Calculated properties

With PBE+D3(BJ), we obtain for SnTi3Si4S16 [I-4m2, No. 119] a volume of 22 Å³/atom. Calculations on zinc monoxide (ZnO) (-1% uniaxial deformation along [0001]) with PBEsol+D3 yield a volume of 12 Å³/atom. Experimentally, unstrained ZnO (P63mc) has a volume of 11.90 Å³/atom (298 K, diffraction).